DFT results

BaCaCu (P4/nmm) | HSEsol+SOC | volume per atom 33 Å³/atom
monoclinic Ac$_{4}$Bi$_{2}$N$_{2}$S (No. 12) | r2SCAN+rVV10 | volume per atom 30 Å³/atom
RhPt2Zn (I-4m2) | hybrid DFT (HSE06) | volume per atom 14 Å³/atom
triclinic Li$_{4}$AlGa$_{3}$O$_{8}$ (No. 1) | DFT (PBEsol) | volume per atom 11 Å³/atom
orthorhombic KNp$_{2}$S$_{6}$ (No. 71) | DFT (r2SCAN) | volume per atom 25 Å³/atom
monoclinic HfZrSn$_{2}$S$_{8}$ (No. 10) | r2SCAN+rVV10 | volume per atom 23 Å³/atom
rhombohedral Tl$_{3}$WO$_{3}$F$_{3}$ (No. 146) | DFT (r2SCAN) | volume per atom 18 Å³/atom
LaYScGaC (Pmmm), +0.8% biaxial strain in the (001) plane | PET-OMat-S (machine-learned potential) | volume per atom 23 Å³/atom
tetragonal CuAlTe$_{2}$ (copper aluminum ditelluride) (No. 122), -1.5% (001) biaxial strain | hybrid DFT (HSE06) | volume per atom 27 Å³/atom
monoclinic Cu$_{2}$GeTe$_{2}$ (No. 15) | r2SCAN+rVV10 | volume per atom 24 Å³/atom
monoclinic Hf$_{2}$TiS$_{4}$Se$_{2}$ (No. 8), +1% (001) biaxial strain | r2SCAN+D3(BJ) | volume per atom 23 Å³/atom
Zr4CuGa (I422) | DFT (r2SCAN) | volume per atom 20 Å³/atom
rhombohedral TbSc$_{2}$ (No. 166) | DFT (r2SCAN) | volume per atom 27 Å³/atom
triclinic C$_{12}$H$_{5}$N$_{5}$O$_{2}$S$_{6}$ (No. 2) | r2SCAN+rVV10 | volume per atom 13 Å³/atom
triclinic Cu$_{3}$As$_{2}$O$_{8}$ (No. 2) | DFT (r2SCAN) (remark: not the ground state) | volume per atom 12 Å³/atom [observed: Cu3As2O8 (P21/c): volume = 11.89 Å³/atom (diffraction)]
orthorhombic FeCo$_{2}$B (No. 63) | DFT (r2SCAN) | volume per atom 9 Å³/atom
tetragonal BaSrCaH$_{4}$Br$_{2}$ (No. 129) | DFT (r2SCAN) | volume per atom 20 Å³/atom
tetragonal Y$_{5}$Zn$_{2}$Bi (No. 140) | DFT (r2SCAN) | volume per atom 27 Å³/atom
orthorhombic CrAg$_{5}$ (No. 65) | r2SCAN+rVV10 | volume per atom 17 Å³/atom
orthorhombic CdHgZn$_{2}$S$_{4}$ (No. 42) | PET-OMat-S (machine-learned potential) | volume per atom 23 Å³/atom
cubic Ti$_{3}$SiO (No. 221) | DFT (r2SCAN) | volume per atom 13 Å³/atom
hexagonal Gd$_{2}$Co$_{2}$Br (No. 187) | DFT (r2SCAN) | volume per atom 22 Å³/atom
monoclinic SrSnHgO$_{2}$Cl$_{2}$ (No. 8) | mBEEF | volume per atom 23 Å³/atom
NdMg2Ni9 (R-3m) | DFT (r2SCAN) | volume per atom 13 Å³/atom